Compound & Symmetry & Theory & V/N [Å^3/atom] & observed \\
\hline
D019 Fe3Ge & - & MACE-MPA-0 (machine-learned potential) & 12.1 & volume 12.21 Å³/atom (diffraction) \\
Ti3Fe3N & Fd-3m & r²SCAN & 12.3 & - \\